Calculated properties

| crystal | space group | functional | remark | result | observed |
|---|---|---|---|---|---|
| monoclinic InSbTe2 | P21/m | r2SCAN+rVV10 | - | states at Fermi level with spin-orbit coupling 0.14 per eV per atom | - |
| orthorhombic CrCm2SbO7 | Imma | r2SCAN+U | - | energy above hull 2 meV/atom; density 9.24 g/cm³; net moment 3 μB per formula unit; formation energy with spin-orbit coupling -2.781 eV/atom | - |
| orthorhombic Zr3Ir5 | Cmmm | r2SCAN | - | elastic constant (C44) 139 GPa; elastic constant (C55) 90.5 GPa; elastic constant (C66) 125 GPa | - |
| Cs3La2TbSe6 | C2/m | r2SCAN+rVV10 | - | nearest neighbours (Tb–Se) 2.91 Å; nearest neighbours (La–Se) 3.02 Å; nearest neighbours (Cs–Se) 3.58 Å | - |
| RbPt(PO4)2 | P-3 | HSE06 | - | calculated least direct gap 0.33 eV | - |
| Na2Mn(SO4)2·2H2O | P21/c | r2SCAN+U | - | mean phonon frequency (Na) 155 cm-1; mean phonon frequency (Mn) 178 cm-1; mean phonon frequency (H) 1695 cm-1; mean phonon frequency (S) 679 cm-1; mean phonon frequency (O) 485 cm-1 | - |
| tetragonal MgIn2GeN4 | I-42m | r2SCAN | - | strongest Raman line 515 cm-1; strongest Raman line percent of area 45; strongest Raman line efficiency 330 ×10⁻⁹ per cm per sr; total Raman efficiency 750 ×10⁻⁹ per cm per sr; mean electronic permittivity 6.08 | - |
| hexagonal Dy(0001) deposited on perovskite GdScO3(110) | - | r2SCAN+rVV10 with HSE06 band edges | this method failed a lab check: a barrier's change between two metals on one substrate; 4f levels left out | electron barrier 1.64 eV; hole barrier 4.64 eV | - |
| trigonal RbNa(BH4)2 | P3m1 | r2SCAN | - | energy above hull 14 meV/atom; cohesive energy 3.15 eV/atom; density 1.58 g/cm³ | - |
| hexagonal Cr2O3 | P6322 | r2SCAN+U | - | volume 10 Å³ per atom | Cr2O3 (R-3c): volume = 9.64 Å³/atom (diffraction) |
| chalcopyrite ZnGeAs2 | I-42d | r2SCAN | - | electronic permittivity 13.6; ionic permittivity 1.56; refractive index 3.68; birefringence 0.077; reflectance below the gap 0.328; electronic polarisability 17.4 Å³ per formula unit | refractive index = 3.5 (experimental value quoted from a compilation) |
| CrSi | P213 | B3LYP | - | lattice constant a 4.703 Å | a = 4.62 Å (B20 (FeSi type)) |